DFT results

| Formula | Symmetry | Case | experiment | Functional | Result |
|---|---|---|---|---|---|
| chalcopyrite AgAlTe2 | - | temperature: 300 | - | r²SCAN+rVV10 | c-axis lattice thermal conductivity at 300 K from the Boltzmann transport equation with r2SCAN 1.43 W m⁻¹ K⁻¹ |
| Li2AgTaTe4 | P-42m | temperature: 300 | - | r2SCAN meta-GGA | c-axis lattice thermal conductivity at 300 K from the Boltzmann transport equation with r2SCAN 2.89 W m⁻¹ K⁻¹ |
| Pd2PtS3 | P42/mmc | temperature: 300 | - | r2SCAN meta-GGA | c-axis lattice thermal conductivity at 300 K from the Boltzmann transport equation with r2SCAN 18.51 W m⁻¹ K⁻¹; r2SCAN isotope effect P = (κ_pure − κ_nat)/κ_nat on the lattice thermal conductivity at 300 K 8.2 % |
| Mg3BiSb5 | I212121 | temperature: 300 | - | r²SCAN+rVV10 | c-axis lattice thermal conductivity at 300 K from the Boltzmann transport equation with r2SCAN 2.13 W m⁻¹ K⁻¹ |
| ScOBr | Pmmn | temperature: 300 | - | r²SCAN+rVV10 | c-axis lattice thermal conductivity at 300 K from the Boltzmann transport equation with r2SCAN 0.59 W m⁻¹ K⁻¹ |
| chalcopyrite BeSiN2 | - | temperature: 300 | - | r2SCAN meta-GGA | c-axis lattice thermal conductivity at 300 K from the Boltzmann transport equation with r2SCAN 204.60 W m⁻¹ K⁻¹ |
| PdAsP | Cc | temperature: 300 | - | r2SCAN meta-GGA | c-axis lattice thermal conductivity at 300 K from the Boltzmann transport equation with r2SCAN 38.18 W m⁻¹ K⁻¹; r2SCAN isotope effect P = (κ_pure − κ_nat)/κ_nat on the lattice thermal conductivity at 300 K 4.6 % |
| AlGeSe3 | R-3 | temperature: 300 | - | r²SCAN+D4 | c-axis lattice thermal conductivity at 300 K from the Boltzmann transport equation with r2SCAN 1.53 W m⁻¹ K⁻¹ |
| SrB2C8 | C2/c | temperature: 300 | - | r2SCAN meta-GGA | c-axis lattice thermal conductivity at 300 K from the Boltzmann transport equation with r2SCAN 19.46 W m⁻¹ K⁻¹ |
| PtS2 | P-3m1 | temperature: 300 | PtS2 (P-3m1): thermal conductivity = 85.6 W/(m K) (film, 4 nm, in the basal plane, 295 K, optothermal Raman) | r²SCAN+rVV10 | c-axis lattice thermal conductivity at 300 K from the Boltzmann transport equation with r2SCAN 4.51 W m⁻¹ K⁻¹ |
| SrPb4Se5 | I4/m | temperature: 300 | - | r²SCAN+rVV10 | c-axis lattice thermal conductivity at 300 K from the Boltzmann transport equation with r2SCAN 1.42 W m⁻¹ K⁻¹ |
| pyrite-type CdSe2 | - | temperature: 300 | - | r²SCAN+rVV10 | c-axis lattice thermal conductivity at 300 K from the Boltzmann transport equation with r2SCAN 1.69 W m⁻¹ K⁻¹ |
| Cd3Te2Se | Imm2 | temperature: 300 | - | r²SCAN+rVV10 | c-axis lattice thermal conductivity at 300 K from the Boltzmann transport equation with r2SCAN 3.96 W m⁻¹ K⁻¹ |
| rutile HfO2 | P42/mnm | temperature: 300 | HfO2 (phase not stated): thermal conductivity = 1.7 W/(m K) (298 K, typical insulator ceramic, specific gravity 9.0) | r2SCAN meta-GGA | c-axis lattice thermal conductivity at 300 K from the Boltzmann transport equation with r2SCAN 34.45 W m⁻¹ K⁻¹; ratio of lattice thermal conductivity to coefficient of linear thermal expansion at 300 K (r2SCAN) 9.49 MW/m |